{"formula": "CuPd6Fe", "sg": "P4/mmm, #123", "xc": "r2SCAN", "average volume per atom [Å³/atom]": 14.3}
{"formula": "In0.65Sc0.35TaO4", "sg": "P2/c, #13", "case": "statistically disordered mixed crystal", "xc": "r2SCAN", "average volume per atom [Å³/atom]": 11.9}
{"formula": "Tl2CsTeSe", "sg": "P21/m, #11", "xc": "r2SCAN+rVV10", "average volume per atom [Å³/atom]": 38.1}
{"formula": "W9Re", "sg": "P-1", "xc": "r2SCAN", "average volume per atom [Å³/atom]": 15.8}
{"formula": "In2Ba6ON", "sg": "Fm-3m, #225", "xc": "SCAN", "average volume per atom [Å³/atom]": 33.7}
{"formula": "ZnLi2Br3Cl", "sg": "Cm, #8", "xc": "vdW-DF-cx", "average volume per atom [Å³/atom]": 26.4}
{"formula": "Pd3Ni4", "sg": "I4/mmm, #139", "xc": "PBEsol", "average volume per atom [Å³/atom]": 12.3}
{"formula": "PtRuY2", "sg": "P4/mmm, #123", "xc": "r2SCAN", "average volume per atom [Å³/atom]": 20.3}
{"formula": "Sr2ThAg2S5", "sg": "C2/m", "xc": "r2SCAN+D4", "average volume per atom [Å³/atom]": 24.0}
{"formula": "LiBS2", "sg": "I-42d", "xc": "MACE-MPA-0 (machine-learned potential)", "average volume per atom [Å³/atom]": 14.9}
{"formula": "hexagonal antiperovskite Ba3SbN", "xc": "r2SCAN+rVV10", "average volume per atom [Å³/atom]": 32.5}
{"formula": "AlZnCuSc", "sg": "F-43m, #216", "xc": "r2SCAN", "average volume per atom [Å³/atom]": 15.2}
{"formula": "BiSbSe3", "sg": "P21/m, #11", "xc": "r2SCAN+rVV10", "average volume per atom [Å³/atom]": 28.2}
{"formula": "orthorhombic perovskite GaGdO3", "xc": "PBE0", "average volume per atom [Å³/atom]": 11.2}
{"formula": "CoZrSi", "sg": "Pnma, #62", "case": "(010)-plane biaxial strain: +2.4%", "xc": "HSE06", "average volume per atom [Å³/atom]": 14.9}
{"formula": "Ga2Zn3Ni3", "sg": "Pmmm, #47", "xc": "SOGGA11", "average volume per atom [Å³/atom]": 13.8}
{"formula": "Pb3Mg2", "sg": "R-3m, #166", "xc": "PBEsol", "average volume per atom [Å³/atom]": 26.7}
{"formula": "Ca2AgAl2", "sg": "C2/m", "xc": "r2SCAN", "average volume per atom [Å³/atom]": 24.8}
{"formula": "Ag2Cr2SiS6", "sg": "C2/m", "xc": "PBEsol", "remark": "not the ground state", "average volume per atom [Å³/atom]": 19.5}
{"formula": "Y2IrSi", "sg": "Amm2", "xc": "r2SCAN", "average volume per atom [Å³/atom]": 22.0}
{"formula": "Li4Sr4Bi3Sb", "sg": "I4mm", "case": "+0.75% uniaxial strain along [100]", "xc": "HSE06", "average volume per atom [Å³/atom]": 29.0}
{"formula": "SrCO3", "sg": "C2/m", "xc": "HSE06", "average volume per atom [Å³/atom]": 13.7, "measured": "SrCO3 (Pnma): volume 12.84 Å³/atom (diffraction)"}
{"formula": "NbTaCaBaO6", "sg": "F-43m, #216", "xc": "SCAN+rVV10", "average volume per atom [Å³/atom]": 13.2}
{"formula": "corundum-type Ti2O3", "sg": "R-3c, #167", "xc": "LAK", "average volume per atom [Å³/atom]": 10.6, "measured": "volume 10.44 Å³/atom (diffraction)"}